In experiments on Pb (Fm-3m), the bulk modulus is 43 GPa (300 K).
Task: estimate the r²SCAN result for face-centered cubic lead.
Answer: bulk modulus K 44 GPa

Task: estimate the r²SCAN result for Pt$_{2}$PdSrO$_{6}$ in Cmmm.
Answer: E$_{hull}$ 1 meV/atom, cohesive energy E$_{c}$ 4.61 eV atom⁻¹, volumetric mass density 9.18 g/cm3 and heat of formation with spin-orbit effects included -1.202 eV atom⁻¹

Q: What does r²SCAN+rVV10 give for tetragonal WO$_{3}$(001)/orthorhombic CaTiO$_{3}$(010)?
A: The ideal work of separation is 0.540 J/m² and the closest atomic contact across the interface is 2.47 angstrom.

Task: estimate the r²SCAN+rVV10 result for C$_{8}$H$_{12}$Cl$_{4}$N$_{4}$S$_{2}$Zn in P-1.
Answer: m$_{e}$* at 19° from [1−10] 1.3 m₀, m$_{e}$* at 30° from [11−1] 2.9 m₀ and m$_{e}$* at 12° from [101] 4.9 m₀

Measurements on BiTaO4 (P-1) find a band gap of 2.77 eV (powder, UV-visible diffuse reflectance).
Q: What does G0W0 with spin-orbit coupling give for triclinic bismuth tantalate?
A: The computed energy gap is 4.12 eV.

Task: estimate the r²SCAN result for the (121) surface plane of olivine Mn$_{2}$GeS$_{4}$ (S termination above 2 S).
Answer: sphere-integrated magnetic moment of the topmost manganese atoms 4.15 μB

Q: What does r²SCAN+rVV10 give for Co$_{6}$V$_{7}$ in R-3m?
A: The cell volume per atom is 11.6 Å³ per atom.

Q: What does r²SCAN give for Zn$_{2}$PdRhMg$_{2}$Li$_{2}$ in P-4m2?
A: The real part of the relative permittivity at 633 nm is -12 and the dielectric loss factor ε″ at 633 nm wavelength is 9.3.

Task: estimate the r²SCAN result for HfPd3 in R-3m.
Answer: density of electronic states at ε$_{F}$ 0.27 per eV per atom

Q: What does PBEsol give for Li2IrI6 in P-31m?
A: The density of states within about 0.4 eV of the Fermi energy is 0.746 states/eV per atom.

Task: estimate the LDA result for the (11-20) surface plane of SrLiP in P-6m2 (thickness t = 8.5 Å).
Answer: surface electron affinity (EA) 2.73 eV

Q: What does MS-B86bl give for CoTaScSi$_{2}$ in C2/m (ε$_{biax}$ = +2% in the (010) plane)?
A: The density of states within about 0.2 eV of the Fermi energy is 0.675 states/eV per atom.

Q: What does r²SCAN give for V$_{3}$GeC in Cmcm?
A: The average phonon frequency of the V atoms is 252 cm-1, the average phonon frequency of the Ge atoms is 210 cm-1 and the average phonon frequency of the C atoms is 619 cm-1.

Task: estimate the r²SCAN result for In$_{9}$Zn$_{2}$Y$_{3}$ in Immm.
Answer: N_4d(E$_{F}$) of Y in states/(eV·Y atom) 0.51, N_3d(E$_{F}$) of Zn in states/(eV·Zn atom) 0.008, N_5s(E$_{F}$) of In in states/(eV·In atom) 0.069 and N_5p(E$_{F}$) of In in states/(eV·In atom) 0.16

As measured, MnS2 (Pa-3) has a band gap of 2.0 eV (approximate value quoted from Zhou et al.).
Q: What does HSE06 give for manganese disulfide in R-3m?
A: The computed energy gap is 0.74 eV.

Task: estimate the r²SCAN+rVV10 result for GeNF in Cmc2$_{1}$.
Answer: magnitude of the N quadrupole coupling constant 4.55 MHz, highest ν$_{NQR}$(N) 3.43 MHz, principal component of the electric field gradient at the fluorine site 16.0 ×10²¹ V/m² and η$_{Q}$(F) 0.21

Task: estimate the r²SCAN+rVV10 result for P63/mmc Zr(0001) on Immm Sr2PdO3(001).
Answer: closest atomic contact across the interface 2.02 angstrom and interface dipole potential 1.72 eV

Task: estimate the r²SCAN result for the (102) surface plane of chalcopyrite cadmium silicon arsenide in I-42d.
Answer: specific surface energy 0.65 J/m²

Task: estimate the r²SCAN shifted to the HSE06 gap result for CaN in C2/m.
Answer: b-axis refractive index at 589 nm 2.08, n (λ = 589 nm, E at 5° to c) 1.76 and 589 nm index of refraction with vibration direction approximately normal to (100) 2.51

Task: estimate the r²SCAN with HSE06 band edges result for oxygen incorporated on the fluorine sublattice in Sr$_{3}$BaF$_{8}$ in Pm-3m (at the chemical potential limit most favorable to the defect).
Answer: defect formation energy at mid-gap 1.29 eV

Q: What does optB88-vdW give for the neutral lithium interstitial in Ge$_{3}$Si$_{3}$N$_{8}$ in P3 (28-atom supercell, elemental reference states)?
A: The defect formation energy is 0.46 eV.

Task: estimate the HSE06 + spin-orbit coupling result for conduction-band electrons in Bi$_{3}$AsTe$_{3}$ in P2$_{1}$/m.
Answer: thermoelectric power (TEP) at room temperature with doping of 1e+18 per cubic centimetre -68 μV K⁻¹, thermoelectric power (TEP) at room temperature with doping of 1e+19 per cubic centimetre -77 μV K⁻¹, thermoelectric power (TEP) at room temperature with doping of 1e+20 per cubic centimetre -102 μV K⁻¹ and thermoelectric power (TEP) at room temperature with doping of 1e+21 per cubic centimetre -41 μV K⁻¹

Task: estimate the r²SCAN result for RhV in Cmmm.
Answer: first-neighbor distance r(V–V) 2.49 angstrom and V–Rh nearest-neighbor distance 2.53 angstrom

Task: estimate the r²SCAN+rVV10 shifted to the HSE06 gap result for orthorhombic antiperovskite Ba$_{3}$SiO.
Answer: computed excess of the optical onset over the energy gap 0.05 eV, threshold energy for direct absorption of 10 per micrometer 1.19 eV, coefficient of direct absorption for 589 nm light 47 per μm and ideal solar cell efficiency η (thickness L = 0.5 μm, direct absorption) 18.6 %

Q: What does r²SCAN+U+rVV10 give for MnTl$_{2}$Br$_{3}$F in Immm?
A: The ⟨V$_{Bader}$⟩(Tl) is 30.7 Å³, the ⟨V$_{Bader}$⟩(Mn) is 11.3 Å³, the ⟨V$_{Bader}$⟩(Br) is 34.0 Å³ and the ⟨V$_{Bader}$⟩(F) is 15.4 Å³.

Q: What does r²SCAN give for scandium tellurate in P321 (remark: signs depend on the cell's orientation)?
A: The electronic contribution to the electro-optic coefficient r41 is 0.00 pm/V and the electronic contribution to the electro-optic coefficient r11 is 0.10 pm/V.

Q: What does r²SCAN + spin-orbit coupling give for conduction-band electrons in SnZnCa in P6$_{3}$mc (remark: The undoped crystal's own electrons and holes change the coefficient by 10 μV/K or more up to 10²⁰ per cm³ at 300 K, up to 10²¹ at 600 K and up to 10²¹ at 900 K, and the second set's often at heavier doping and lower temperature too. Those values hang on the overlap, and on giving electrons and holes the same relaxation time. r2SCAN can close a real gap)?
A: The thermoelectric power (TEP) at 600 K with doping of 1e+18 per cubic centimetre is -30 μV K⁻¹, the thermoelectric power (TEP) at 600 K with doping of 1e+19 per cubic centimetre is -30 μV K⁻¹, the thermoelectric power (TEP) at 600 K with doping of 1e+20 per cubic centimetre is -35 μV K⁻¹ and the thermoelectric power (TEP) at 600 K with doping of 1e+21 per cubic centimetre is -45 μV K⁻¹.

Task: estimate the r²SCAN + spin-orbit coupling result for BiPaSi2O8 in I-4m2.
Answer: hole-band spin splitting 0.00 meV, VB spin-splitting coefficient α 0.05 eV Å and spin splitting of the conduction band 27 meV

Q: What does r²SCAN give for the (11-20) surface plane of Sn$_{6}$NiBa$_{2}$ in P-3m1 (spin polarisation off)?
A: The specific surface energy is 0.44 J/m².

Task: estimate the r²SCAN result for NbTi$_{3}$C$_{2}$P$_{2}$ in P3m1.
Answer: interband imaginary permittivity ε″ at 3 eV 16 and interband imaginary permittivity ε″ at 5 eV 11

Q: What does PBEsol give for SnAlFe in I4mm (in the unit cell of FeAlGe)?
A: The elastic stiffness c12 is 237.7 GPa, the elastic stiffness c13 is 206.7 GPa, the elastic stiffness c33 is 414.6 GPa, the elastic stiffness c44 is 153.8 GPa, the largest single-site spin moment (m$_{max}$) is 0.888 μB and the Poisson's ratio (Voigt–Reuss–Hill average) is 0.345.

Q: What does r²SCAN give for GaPt$_{2}$Hf$_{2}$Sb in I-42d (remark: without LO-TO splitting)?
A: The highest Γ-point phonon frequency is 201 cm-1.